Calculated properties

tetragonal CaFe12 [I4/mmm, #139] by r2SCAN meta-GGA -> net magnetic moment μ 2.40 μB per atom
rhombohedral Fe8HfZr3 [R3m, #160] by r2SCAN meta-GGA -> net magnetic moment μ 1.20 μB per atom
Li2ZrS3 [Immm] by r2SCAN meta-GGA -> net magnetic moment μ 0.00 μB per atom
trigonal Hf3Rh2Ru [P-3m1, #164] by r2SCAN meta-GGA -> net magnetic moment μ 0.00 μB per atom
Ti3O3N2F4 [Amm2] by r2SCAN meta-GGA -> net magnetic moment μ 0.00 μB per atom
tetragonal BeNaP [P4/nmm, #129] by r2SCAN+rVV10 -> net magnetic moment μ 0.00 μB per atom
orthorhombic CuH3Pd2 [Imm2, #44] by r2SCAN meta-GGA -> net magnetic moment μ 0.00 μB per atom
cubic CoRh2Sn [Fm-3m, #225] by r2SCAN meta-GGA -> net magnetic moment μ 0.72 μB per atom [experiment: CoRh2Sn (phase not stated): saturation moment per atom = 0.412 μB (77 K, in 7 kOe)]
rhombohedral F6IrLi [R-3, #148] by GGA-PBE -> net magnetic moment μ 0.25 μB per atom
orthorhombic HHf3Nb3 [Pmm2, #25] by r2SCAN meta-GGA -> net magnetic moment μ 0.00 μB per atom
monoclinic Au2C4Cs2N4Pt [C2/m, #12] by r2SCANh -> net magnetic moment μ 0.00 μB per atom
orthorhombic AlKMgP2 [Cmme, #67] by LAK -> net magnetic moment μ 0.00 μB per atom
tetragonal Li13Pd3 [P4/nmm, #129] by r2SCAN meta-GGA -> net magnetic moment μ 0.00 μB per atom
rhombohedral K2O3Sn2 by r2SCAN meta-GGA -> net magnetic moment μ 0.00 μB per atom
Heusler Co2FeSn [Fm-3m, #225] by r2SCAN meta-GGA -> net magnetic moment μ 1.50 μB per atom [experiment: Co2FeSn (Fm-3m): saturation moment per atom = 1.295 μB (film, 5 K, magnetometry)]
tetragonal As2EuIr2 [I4/mmm, #139] by GGA-PBE -> net magnetic moment μ 0.00 μB per atom